DFT results

ZrRhCoAl [F-43m]; HSE06 (remark: not the ground state); bulk modulus B: 165 GPa
Cu(NH$_3$)$_5$F$_2$·NH$_3$ [P2$_1$]; r2SCAN+rVV10; bulk modulus B: 25 GPa
PtGeO$_4$ [Fdd2]; r2SCAN; bulk modulus B: 236 GPa
Na4NbO4 [I4/mmm]; r2SCAN; bulk modulus B: 113 GPa
NiZrC [P$\bar{6}$2m]; r2SCAN; bulk modulus B: 236 GPa
AlLiRb$_2$As$_2$ [Ibam]; r2SCAN+rVV10; bulk modulus B: 27 GPa
ZnMg$_{14}$CuO$_{16}$ [P4/mmm]; r2SCAN; bulk modulus B: 169 GPa
In$_2$CaI$_4$ [C2/m]; LDA; bulk modulus B: 18 GPa
TiBeLiF$_7$ [R3]; r2SCAN; bulk modulus B: 14 GPa
fluorite CaF$_2$; r2SCAN; bulk modulus B: 90 GPa; vs observed: bulk modulus 82.71 GPa (single crystal)
ZnSe [P4/nmm]; rVV10; bulk modulus B: 28 GPa; vs observed: ZnSe (F-43m): bulk modulus 62.4 GPa
Fe$_2$Mn$_3$ [R$\bar{3}$m]; r2SCAN; bulk modulus B: 100 GPa